DFT results

When CoF4O2 (P-1, triclinic) is calculated with r2SCAN+U+rVV10, the DOS(EF) is 0.19 per eV per atom. When U4Al7Si5 (I4/mmm) is calculated with r2SCAN, the reflectance at 450 nm is 54 %, the reflectance at 550 nm is 54 %, the reflectance at 633 nm is 59 % and the reflectance at 650 nm is 60 %. We ran PET-OMat-S (machine-learned potential) on half-Heusler NiSbY and found that its directionally averaged lattice thermal conductivity κL at 300 K is 8.245 W/m·K and its average κL at 300 K (isotopically pure) is 8.480 W/m·K. In experiments on NiSbY (F-43m), the thermal conductivity is 2.3 W/(m K) (300 K, lattice part). When potassium sodalite (Al3ClK4O12Si3) is calculated with r2SCAN, the minimum Si–O interatomic distance is 1.62 Å, the minimum Al–O interatomic distance is 1.74 Å, the minimum K–O interatomic distance is 2.75 Å and the minimum K–Cl interatomic distance is 3.02 Å. We ran evGW0@r2SCAN on Cd4Mg2Se5Te (P3m1, trigonal) and found that its theoretical E_gap is 1.5 eV. We ran r2SCAN on RhSbSe (P2_13, cubic) (remark: without LO-TO splitting) and found that its maximum zone-center phonon frequency (no LO-TO splitting) is 243 cm^-1. When the (10-14) surface of HfTiMn4 (R3m) is calculated with r2SCAN, the specific surface energy is 2.2 J/m². We ran PBEsol on N2Ru (Pnnm, orthorhombic) and found that its magnetic moment per atom is 0.0 μB/atom. When AsBaO6Sb (P312, trigonal) (under 4 GPa) is calculated with r2SCAN, the frequency of the lowest Γ-point optical mode (negative values denote imaginary frequencies) is 104.6 cm^-1. When Cl8H2PtRb (P-1, triclinic) is calculated with r2SCAN+rVV10, the effective electron mass at 6° to the a direction is 1.5 mₑ and the conduction-band effective mass 14° off the ac-plane normal is 16 mₑ. We ran r2SCAN + spin-orbit coupling on free holes in OSe3Te (P1, triclinic) (remark: The undoped crystal's own electrons and holes change the coefficient by 10 μV/K or more up to 10¹⁸ per cm³ at 900 K, and the second set's often at heavier doping and lower temperature too. Those values hang on the gap, and on giving electrons and holes the same relaxation time. r2SCAN usually makes a gap too narrow. HSE06 gives these bands a gap of 1.70 eV) and found that its absolute Seebeck coefficient S(T = 600 K) at doping level N = 1e+18 cm⁻³ is 614 μV/K, its absolute Seebeck coefficient S(T = 600 K) at doping level N = 1e+19 cm⁻³ is 416 μV/K, its absolute Seebeck coefficient S(T = 600 K) at doping level N = 1e+20 cm⁻³ is 227 μV/K and its absolute Seebeck coefficient S(T = 600 K) at doping level N = 1e+21 cm⁻³ is 81 μV/K. When AlMn (Pmma, orthorhombic) is calculated with r2SCAN, the elastic stiffness constant C44 is 91.1 GPa, the elastic stiffness constant C55 is 56.7 GPa and the elastic stiffness constant C66 is 92.1 GPa.